Calculated properties

Ca2RuH6 [Fm-3m, #225]
functional: LDA
V/N: 9.7 Å³/atom

a-SiO2, substitutional vanadium impurity at the Si site, mean across sites
functional: HSE06
remark: this method failed its lab check; a learned potential made the glass; HSE06 spreads holes too much in silica; often metastable
trap level Et − Ev (−1/−2): 7.94 eV
trap depth Ec − Et (−1/−2): -0.45 eV

Cs2Co2PaO6 [P21/m, #11]
functional: r2SCAN+U
magnetization: 0.056 T

LuAuO2 [R-3m]
functional: HSE06
calculated band gap Eg: 3.54 eV

pyroxene CaZnGe2O6, temperature: 600 K
functional: r2SCAN
a-axis lattice thermal conductivity: 2.2 W/mK
b-axis lattice thermal conductivity: 1.9 W/mK
lattice thermal conductivity κl in the c direction: 2.9 W/mK

Sr2ZnN2 [I4/mmm, #139], free holes
functional: r2SCAN with spin–orbit coupling
remark: The undoped crystal's own electrons and holes change the coefficient by 10 μV/K or more up to 10¹⁸ per cm³ at 900 K, and the second set's often at heavier doping and lower temperature too. Those values hang on the gap, and on giving electrons and holes the same relaxation time. r2SCAN usually makes a gap too narrow. HSE06 gives these bands a gap of 1.64 eV
thermopower at 300 K for a doping level of 1e+18 cm⁻³: 608 uV/K
thermopower at 300 K for a doping level of 1e+19 cm⁻³: 411 uV/K
thermopower at 300 K for a doping level of 1e+20 cm⁻³: 226 uV/K
thermopower at 300 K for a doping level of 1e+21 cm⁻³: 73 uV/K

β-WB [Cmcm, #63]
functional: PBEsol
V/N: 10.3 Å³/atom
measured: WB (I41/amd): volume 10.27 Å³/atom (diffraction)

Pd3In8Ga [Pm-3m, #221]
functional: r2SCAN
average Bader charge of Pd: -0.91 e
average Bader charge of In: 0.40 e
average Bader charge of Ga: -0.46 e

GeP3 [R-3m, #166]
functional: r2SCAN+D4
K0: 57 GPa

Pd5CuSn2 [Pbam, #55]
functional: r2SCAN
calculated band gap with SOC: 0.00 eV

orthorhombic SrMoO3, +1.6% (001) biaxial strain, out-of-plane dimension fixed
functional: PET-OMAD-S (machine-learned potential)
total energy per atom referenced to zero strain: 8.153 meV per atom
mean in-plane normal stress in the tension-positive convention: 6.373 GPa

BiCuSe [Pmn21, #31]
functional: r2SCAN
V/N: 22.5 Å³/atom

GaAmO3 [P63/mmc, #194]
functional: r2SCAN
energy above the ground-state hull: 91 meV per atom
atomization energy per atom: 5.33 eV atom⁻¹
density: 9.00 g/cm3
spin-orbit-corrected formation energy per atom: -2.632 eV atom⁻¹

S [I4/mmm, #139]
functional: r2SCAN+D4
density of electronic states g(E) within roughly 0.2 eV on either side of the Fermi level: 0.307 states/eV per atom
average electron speed at the Fermi level: 9.323 10⁵ m/s

Bi3MgZn2O8 [P-1]
functional: r2SCAN
Bi-6s N(EF) per eV per Bi atom: 0.21
Bi-6p N(EF) per eV per Bi atom: 0.052
Zn-3d N(EF) per eV per Zn atom: 0.020
O-2p N(EF) per eV per O atom: 0.22

Li3Sr3Ni4N4 [Immm]
functional: r2SCAN
K0: 75 GPa

Fe5Pd7 [C2/m, #12]
functional: r2SCAN
average formation energy E_f for a vacancy set: 1.33 eV

Pt3Pd13 [Amm2, #38], neutral Pt on the Pd site (site 7 of 7), 32-atom simulation cell
functional: SOGGA11
density of electronic states g(E) within roughly 0.4 eV on either side of the Fermi level: 1.686 states/eV per atom

HfSHBr, Nb substituting for Hf in a sheet, 1 in 9
functional: r2SCAN
lattice parameter a: 3.512 Å
vertical height h between the lowest and highest atoms: 3.548 Å
average of the 3 shortest interatomic distances from the doping site: 1.980 Å
relative change in area per atom: -0.597 %

Pnma BaCO3 (001)/P-3m1 SnS2 (0001) interface
functional: r2SCAN+rVV10
separation work: 0.24 J/m2
d_min (film–substrate): 3.09 Å
potential step due to the interface dipole: -0.81 eV

TiIn3 [I4/mmm, #139]
functional: r2SCAN+rVV10
formation energy: -0.15 eV atom⁻¹

HgVCl2 [P-3m1, #164]
functional: r2SCAN+U+rVV10
effective mass of electrons: 0.27 m_e

Mn2GeS4 [Pnma], (100) surface, ending in Mn over 2 S
functional: r2SCAN
on-site magnetic moment μ of the outermost Mn atoms: 4.00 μ_B

LiAl2AsS2 [I-4m2]
functional: r2SCAN+rVV10
K0: 58 GPa

BaCaZnSb2 [Cmc21, #36]
functional: r2SCAN+rVV10
single-crystal elastic constant C44: 16.7 GPa
single-crystal elastic constant C55: 27.9 GPa
single-crystal elastic constant C66: 41.8 GPa

C12H21ClO3Sn2 [P-1, #2]
functional: r2SCAN+rVV10
tin 5s occupation number per atom: 1.0
centre of gravity of the occupied Sn 5s states with respect to the top of the valence band: -6.07 eV
tin 5p occupation number per atom: 1.3
centre of gravity of the occupied Sn 5p states with respect to the top of the valence band: -3.38 eV
hydrogen 1s occupation number per atom: 0.7
centre of gravity of the occupied H 1s states with respect to the top of the valence band: -5.28 eV

LaNiTeO6 [C2]
functional: r2SCAN+U
nearest-neighbour Ni–O distance: 1.88 Å
nearest-neighbour Te–O distance: 1.90 Å
nearest-neighbour La–O distance: 2.43 Å

TlPdF4 [C2/c, #15]
functional: r2SCAN
Néel temperature: 56 K
magnetic transition temperature (MFA): 130 K
Curie–Weiss temperature: -130 K
spin wave (SW) bandwidth WSW: 67 meV
maximum magnon propagation speed: 28 km s⁻¹

Na2HPO4 [P21]
functional: r2SCAN shifted to the HSE06 gap
photon energy hν at the 1 per micron onset of direct absorption: 7.53 eV
calculated onset–gap separation (E_onset − E_gap): 0.77 eV
photon energy hν at the 10 per micron onset of direct absorption: 8.46 eV
absorption coefficient at 589 nm from direct transitions: 0.00 per μm
ideal solar conversion efficiency of a 0.5 micron thick PV cell without phonon-assisted absorption: 0.0 %

TiIr2 [I41/amd, #141]
functional: SevenNet-l3i5 (machine-learned potential)
C44: 104.3 GPa
VRH Poisson's ratio: 0.349
longitudinal wave velocity of the polycrystalline aggregate: 4.809 km s⁻¹
isotropic aggregate VS: 2.317 km s⁻¹
Debye temperature derived from elastic moduli: 315.6 K

HfS3 [P21/m, #11]
functional: r2SCAN+D4
κ_lat along the highest-conductivity axis (T = 300 K, r2SCAN+rVV10): 25.1 W/mK

TiSn4S8Se2 [C2/m, #12], 2D sheet, number of layers: 1
functional: r2SCAN+D3(BJ)
cleavage energy: 0.29 J/m2